Within r²SCAN, Mo–Ti–N glass (58 at.% Mo, 9 at.% Ti and 33 at.% N) (remark: a learned potential made the glass; some cells are partly ordered) is found to have a vibrational entropy at 300 K of 2.85 k_B per atom and a zero-point energy of 54.8 meV/atom.
Within r²SCAN, RuIn3 (P42/mnm) is found to have a volume at 300 K of 22.68 Å³/atom, a density at 300 K of 8.15 g/cm³, a static bulk modulus of 94 GPa, a bulk modulus at 0 K of 92 GPa, a bulk modulus at 300 K of 90 GPa and a heat capacity at constant pressure at 300 K of 96.8 J/(mol K). In the lab, it shows a heat capacity of 100 J/(mol K) (single crystal, 300 K, specific heat).
MgIn2 (Cmcm) was studied in r²SCAN, where its energy above hull equals 55 meV/atom, its cohesive energy equals 2.22 eV/atom, its states at Fermi level equals 0.40 per eV per atom, its unenhanced Sommerfeld coefficient equals 2.79 mJ/(mol K²) and its density equals 5.75 g/cm³.
Within r²SCAN+U, MnFe3O5 (Cmcm) is found to have an isochoric heat capacity (50 K) of 21.6 J/(mol K), an isochoric heat capacity (100 K) of 71.1 J/(mol K), an isochoric heat capacity (200 K) of 145.8 J/(mol K), an isochoric heat capacity (298 K) of 180.9 J/(mol K), an isochoric heat capacity (600 K) of 211.5 J/(mol K) and an isochoric heat capacity (1000 K) of 219.6 J/(mol K).
Within r²SCAN, α-MgPd3 is found to have an energy above hull of 0.0 meV/atom, a cohesive energy of 3.97 eV/atom, a states at Fermi level of 0.94 per eV per atom, an unenhanced Sommerfeld coefficient of 8.88 mJ/(mol K²) and a density of 9.39 g/cm³.
Within r²SCAN+rVV10, Ni2P2Se3S3 (P1) is found to have an isochoric heat capacity (50 K) of 55 J/(mol K), an isochoric heat capacity (100 K) of 130 J/(mol K), an isochoric heat capacity (200 K) of 195 J/(mol K), an isochoric heat capacity (298 K) of 220 J/(mol K), an isochoric heat capacity (600 K) of 241 J/(mol K) and an isochoric heat capacity (1000 K) of 246 J/(mol K).
Within r²SCAN, Sc8Zn (I4/mmm) is found to have an energy above hull of 124 meV/atom, a cohesive energy of 3.72 eV/atom, a states at Fermi level of 1.13 per eV per atom, an unenhanced Sommerfeld coefficient of 24.03 mJ/(mol K²) and a density of 3.32 g/cm³.
Within r²SCAN, Ni4Cu4Ga (I4/mmm) is found to have an energy above hull of 65 meV/atom, a cohesive energy of 4.17 eV/atom, a states at Fermi level of 0.53 per eV per atom, an unenhanced Sommerfeld coefficient of 11.25 mJ/(mol K²) and a density of 9.23 g/cm³.
NbW (P4/nmm) was studied in PET-OMAD-S (machine-learned potential), where its lowest optical phonon at the zone centre (negative if imaginary) equals 119.7 cm⁻¹, its mean linear thermal expansion coefficient at 300 K equals 5.978 10⁻⁶/K, its mean Grüneisen parameter at 300 K equals 1.590, its heat capacity at constant pressure at 300 K equals 47.74 J/(mol K) and its entropy at 298.15 K equals 66.24 J/(mol K).
Within r²SCAN, Ti2Ni2Pt2ZnAl (P-4m2) is found to have an energy above hull of 30 meV/atom, a cohesive energy of 5.13 eV/atom, a states at Fermi level of 0.70 per eV per atom, an unenhanced Sommerfeld coefficient of 13.12 mJ/(mol K²), a density of 10.46 g/cm³ and a formation energy with spin-orbit coupling of -0.736 eV/atom.
Within r²SCAN, Zr3Co2Si4 (C2/m) is found to have an energy above hull of 40 meV/atom, a cohesive energy of 5.83 eV/atom, a states at Fermi level of 0.30 per eV per atom, an unenhanced Sommerfeld coefficient of 6.39 mJ/(mol K²) and a density of 6.06 g/cm³.
Within r²SCAN+rVV10, La6Sb3P2Te (C2/m) is found to have an energy above hull of 34 meV/atom, a cohesive energy of 5.29 eV/atom, a states at Fermi level of 0.22 per eV per atom, an unenhanced Sommerfeld coefficient of 6.4 mJ/(mol K²), a density of 5.99 g/cm³ and a formation energy with spin-orbit coupling of -1.678 eV/atom.
Within r²SCAN, HfTi3C4 (Pm-3m) is found to have an energy above hull of 54 meV/atom, a cohesive energy of 7.31 eV/atom, a states at Fermi level of 0.11 per eV per atom, an unenhanced Sommerfeld coefficient of 2.16 mJ/(mol K²), a density of 7.12 g/cm³ and a formation energy with spin-orbit coupling of -0.955 eV/atom.
Within r²SCAN, MoNi2Pt6 (C2/m) is found to have an energy above hull of 40 meV/atom, a cohesive energy of 5.62 eV/atom, a states at Fermi level of 0.87 per eV per atom, an unenhanced Sommerfeld coefficient of 18.45 mJ/(mol K²), a density of 17.91 g/cm³ and a formation energy with spin-orbit coupling of -0.166 eV/atom.
Ca3Sc2TaN6 (C2/m) was studied in r²SCAN, where its energy above hull equals 70 meV/atom, its cohesive energy equals 5.80 eV/atom, its states at Fermi level equals 0.39 per eV per atom, its unenhanced Sommerfeld coefficient equals 10.9 mJ/(mol K²), its density equals 5.20 g/cm³ and its formation energy with spin-orbit coupling equals -1.551 eV/atom.
Within PBEsol+DMFT, LiRuO3 (Pnma) is found to have an electronic heat capacity coefficient γ of 13.585 mJ/(mol K²).
Zr10Sn3Bi3 (P-62m) was studied in r²SCAN, where its energy above hull equals 8 meV/atom, its cohesive energy equals 5.12 eV/atom, its states at Fermi level equals 0.60 per eV per atom, its unenhanced Sommerfeld coefficient equals 22.7 mJ/(mol K²), its density equals 8.45 g/cm³ and its formation energy with spin-orbit coupling equals -0.510 eV/atom.
Within r²SCAN+rVV10, La4Bi2SbP (P2/m) is found to have an energy above hull of 41 meV/atom, a cohesive energy of 4.99 eV/atom, a states at Fermi level of 0.09 per eV per atom, an unenhanced Sommerfeld coefficient of 1.68 mJ/(mol K²), a density of 6.94 g/cm³ and a formation energy with spin-orbit coupling of -1.448 eV/atom.
Within r²SCAN, FePtCu2 (I-4m2) is found to have an energy above hull of 49 meV/atom, a cohesive energy of 4.66 eV/atom, a states at Fermi level of 0.50 per eV per atom, an unenhanced Sommerfeld coefficient of 4.68 mJ/(mol K²), a density of 12.27 g/cm³ and a formation energy with spin-orbit coupling of -0.120 eV/atom.
Within r²SCAN+rVV10, amorphous Ge40Sb26Se20Te14 (remark: a learned potential made the glass) is found to have a vibrational entropy at 300 K of 5.14 k_B per atom and a zero-point energy of 23.8 meV/atom.
PdAuO2 (P63/mmc) was studied in r²SCAN, where its energy above hull equals 69 meV/atom, its cohesive energy equals 3.61 eV/atom, its states at Fermi level equals 0.33 per eV per atom, its unenhanced Sommerfeld coefficient equals 3.12 mJ/(mol K²), its density equals 10.29 g/cm³ and its formation energy with spin-orbit coupling equals -0.309 eV/atom.
CoSi (Pnma) was studied in PBEsol+DMFT at 600 K with a fixed double counting, paramagnetic, where its paramagnet's gap by DMFT equals 0.0 eV, its mass enhancement by DMFT equals 1.50, its electronic heat capacity coefficient γ by DMFT, per formula unit equals 5.3 mJ/(mol K²), its largest instantaneous local moment along one axis by DMFT equals 1.34 μB and its paramagnet's largest lasting local moment along one axis by DMFT equals 0.20 μB. As measured, CoSi (B20, P213) has a Sommerfeld coefficient of 1.1 mJ/(mol K²).
Within PBEsol+DMFT, NbFeCoGa (F-43m) is found to have an electronic heat capacity coefficient γ of 24.340 mJ/(mol K²).
Ho2Ni3Si5 (Ibam) was studied in r²SCAN, where its energy above hull equals 0.0 meV/atom, its states at Fermi level equals 0.24 per eV per atom, its unenhanced Sommerfeld coefficient equals 5.7 mJ/(mol K²) and its density equals 7.31 g/cm³.
CoAlCu (I4mm) was studied in PBEsol+DMFT, where its electronic heat capacity coefficient γ equals 4.044 mJ/(mol K²).
Within r²SCAN, LaPdCuGe2 (I-4m2) is found to have an energy above hull of 2 meV/atom, a cohesive energy of 4.68 eV/atom, a states at Fermi level of 0.36 per eV per atom, an unenhanced Sommerfeld coefficient of 4.20 mJ/(mol K²) and a density of 8.00 g/cm³.
Within r²SCAN, MoRu3 (P63/mmc) is found to have an energy above hull of 0.0 meV/atom, a cohesive energy of 6.18 eV/atom, a states at Fermi level of 0.98 per eV per atom, an unenhanced Sommerfeld coefficient of 9.24 mJ/(mol K²) and a density of 11.86 g/cm³.
BaAgO2 (P4/mmm) was studied in r²SCAN, harmonic, at constant volume, where its harmonic heat capacity at 298 K by r2SCAN equals 90.4 J/(mol K).
Within r²SCAN, harmonic, at constant volume, Y2Ru (I4/mcm) is found to have a harmonic heat capacity at 298 K by r2SCAN of 72.6 J/(mol K).
Ta3WRu2 (P4/mmm) was studied in r²SCAN, where its energy above hull equals 27 meV/atom, its cohesive energy equals 7.74 eV/atom, its states at Fermi level equals 0.54 per eV per atom, its unenhanced Sommerfeld coefficient equals 7.68 mJ/(mol K²), its density equals 15.96 g/cm³ and its formation energy with spin-orbit coupling equals -0.340 eV/atom.
RhPdSb4 (P21/c) was studied in r²SCAN, where its energy above hull equals 63 meV/atom, its cohesive energy equals 3.66 eV/atom, its states at Fermi level equals 0.48 per eV per atom, its unenhanced Sommerfeld coefficient equals 6.78 mJ/(mol K²), its density equals 8.50 g/cm³ and its formation energy with spin-orbit coupling equals -0.372 eV/atom.
Within PBEsol+DMFT, Mn2P (I4/mcm) is found to have an electronic heat capacity coefficient γ of 15.213 mJ/(mol K²). Measurements on Mn2P (P-62m) find a Sommerfeld coefficient of 23.7 mJ/(mol K²) (by adiabatic calorimetry).